First-principles data

r2SCAN meta-GGA predicts that rhombohedral NdAlO3 (R-3c, rhombohedral) has a static relative permittivity of 23.6. In the lab, it shows a static permittivity of 22.3 (ceramic, at 10 GHz).

r2SCAN meta-GGA gives orthorhombic In2Al3As3P2 (Imm2, orthorhombic) a static relative permittivity of 11.3.

revPBE+D3 predicts that scheelite SrWO4 has a static relative permittivity of 9.3. In the lab, it shows a static permittivity of 8.6 (powder, microwave permittivity measurement).

r2SCAN meta-GGA predicts that ilmenite-type ZnTiO3 has a static relative permittivity of 24.5. As measured, it has a static permittivity of 20 (at 1 MHz).

r2SCANh predicts that α-SrGeO3 has a static relative permittivity of 7.8. Experimentally, SrGeO3 (perovskite, Pm-3m) has a static permittivity of 100 (approximate, powdered compact, capacitance at 100 kHz, decompressed high-pressure phase, far-IR reflectivity and capacitance).

r2SCAN meta-GGA gives TlSbF4 (C2) a static relative permittivity of 10.2.

r2SCAN and r2SCAN+rVV10 gives LiOH (P4/nmm) a static relative permittivity of 6.2.

r2SCAN and HSE06 gives triclinic CuU3O10 (P-1, triclinic) a static relative permittivity of 12.8.